Calculations on TlYTe2 (space group R-3m) with HSE06 yield a calculated bandgap of 1.01 eV.
Calculations on ZnO with B3LYP yield a calculated bandgap of 2.89 eV. In experiments on it, the band gap is 3.37 eV (powder, 10 K, photoluminescence).
With r2SCAN+D4, we obtain for AsSBr (space group Ama2, orthorhombic) a mass per unit volume of 3.37 g/cm3.
With r2SCAN+D3, we obtain for BiTeBr (space group P3m1, trigonal) a ΔEf of -0.55 eV per atom. When it is measured, the formation enthalpy is -127.2 kJ/mol (298 K, from decomposition vapour pressure data).
With r2SCAN, we obtain for LaPd2H2 (space group P6/mmm, hexagonal) a ΔEf of -0.60 eV per atom.
Calculations on NaSbTeO6 (space group P312, trigonal) with r2SCAN yield a bulk modulus B of 67 GPa.
Calculations on Ba2AlTaN4 (space group I-4, tetragonal) with r2SCAN yield a mean atomic volume of 17.1 Å3/atom.
Calculations on AlWC2 (space group P-6m2, hexagonal) with PET-OMat-S (machine-learned potential) yield a lowest optical-branch frequency at the BZ center (negative for an imaginary mode) of 204.6 cm^-1.
Calculations on SbSeBr (space group Pnma, orthorhombic) with r2SCAN, averaged at 300 K yield a mean hole effective mass mh* of 0.88 m0.
With r2SCAN, we obtain for the point defect P_O in zircon-type HfSiO4 (1/24 substitution) (remark: doubtful: it includes the strain energy of another functional's geometry) a substitution energy of 9.05 eV.
With r2SCAN+rVV10, we obtain for Y2SnSe5 (space group P21/m, monoclinic) a net magnetic moment μ of 0.00 Bohr magnetons per atom.
With r2SCAN, we obtain for Pt2I3Cl (space group P21, monoclinic) a calculated bandgap of 1.43 eV.
Calculations on La2Mn2Co13Br2 (space group P321) with r2SCAN yield a mass per unit volume of 6.74 g/cm3, a cohesive energy of 4.38 eV per atom and an electronic DOS g(EF) of 0.71 per eV per atom.
Calculations on TiSb2O6 (space group R3, rhombohedral) with r2SCAN+rVV10 yield a ΔEf of -2.03 eV per atom.
Calculations on post-perovskite CaIrO3 with r2SCAN yield a ΔEf of -1.90 eV per atom.
Calculations on CaMg3Ga4 (space group Im-3m, cubic) with a learned potential, which relaxed it where DFT didn't yield a MLFF-relaxed volume of 20.44 Å3/atom, a MLIP formation energy of the MLIP-relaxed structure of -0.173 eV per atom and an energy above the convex hull after relaxation with a machine-learned potential alone of 111 meV atom⁻¹.
Calculations on Ca2Pb7F18 (space group P42/mnm) with PBEsol yield a net magnetic moment μ of 0.00 Bohr magnetons per atom.
With PBEsol, we obtain for Li2MgPb (space group Fm-3m, cubic) a length of lattice vector a of 6.739 Å, a mass per unit volume of 5.325 g/cm3 and a nearest-neighbor distance averaged over all atoms of 2.918 Å. In the lab, Li2MgPb (Fm-3m) shows a = 6.822 Å (diffraction).
With r2SCAN+rVV10, we obtain for FeHfCl6 (space group R-3) a mass per unit volume of 4.06 g/cm3 and a cohesive energy of 4.20 eV per atom.
Calculations on Ga3P3H2 (space group R3m, rhombohedral) with PBE+D3(BJ) yield a bulk modulus B of 39 GPa.
Calculations on CrB-type CaSi (space group Cmcm) (-0.8% biaxial strain in the (001) plane) with PBEsol yield a lowest optical-branch frequency at the BZ center (negative for an imaginary mode) of 156.4 cm^-1, a λ of 0.251 and a mean free path of electrons at 300 K of 8.722 nm.
With r2SCAN+rVV10, we obtain for Li3Be2I7 (space group C2/m, monoclinic) a ΔEf of -0.97 eV per atom.
Calculations on rock-salt AgCl with PBEsol yield a VRH shear modulus G of 7.81 GPa, a Hill Young's modulus EH of 22.41 GPa, a single-crystal elastic constant C11 of 78.85 GPa, a single-crystal elastic constant C12 of 46.51 GPa, a single-crystal elastic constant C44 of 4.57 GPa and a maximum zone-centre phonon frequency ω_max of the modelled cell of 191.6 cm^-1. As measured, it has a shear modulus of 8.1 GPa (rock salt, 300 K, Hill average of single-crystal constants, ultrasonic pulse), a Young's modulus of 20 GPa, a C11 of 60.1 GPa (NaCl type, single crystal, 298 K), a C12 of 36.2 GPa (NaCl type, single crystal, 298 K) and a C44 of 6.2 GPa (295 K).
Calculations on TlC2O2 (space group C2/m, monoclinic) with r2SCAN+rVV10 (remark: without LO-TO splitting) yield a highest Γ-point phonon frequency of 1793 cm^-1.
Calculations on HgZrO3 (space group R-3c, rhombohedral) with r2SCAN yield a net magnetic moment μ of 0.00 Bohr magnetons per atom.
Calculations on Sr2FeH6 (space group Fm-3m) (gap: G0W0, wavelength: 589, thickness: 500) with an independent-particle absorption spectrum (r2SCAN, shifted to G0W0's gap) (remark: on G0W0's gap) yield a linear absorption coefficient at a wavelength of 589 nm of 0.00 per μm, a photovoltaic efficiency limit for an absorber thickness of 500 nm of 1.8 %, a n at 589 nm of 2.03, a birefringence at 589 nm of 0.000 and an Abbe value of 24.3.
With r2SCAN, from the Fermi surface, we obtain for K2Lu3Zn6Ge4 (space group P-3m1, trigonal) an average plasma frequency of 2.99 eV.
Calculations on HfSiC2 (space group R3m) with MACE-MPA-0 (machine-learned potential) yield a ΔEf of 0.08 eV per atom.
Calculations on TaWCN (space group R3m, rhombohedral) with LDA yield an electronic DOS in a window of about ±0.2 eV centered on the Fermi energy of 0.319 states/eV per atom and a Fermi-surface average of vF of 6.687 10⁵ m/s.
With HSE06, we obtain for dolomite-type CaSn(BO3)2 a calculated minimum direct band gap of 6.24 eV.
Calculations on BaCdH4 (space group I-42m, tetragonal) with r2SCAN yield a mass per unit volume of 4.00 g/cm3 and a cohesive energy of 2.36 eV per atom.
Calculations on K2AgCuO4 (space group Amm2, orthorhombic) with r2SCAN+rVV10 yield a net magnetic moment μ of 0.00 Bohr magnetons per atom.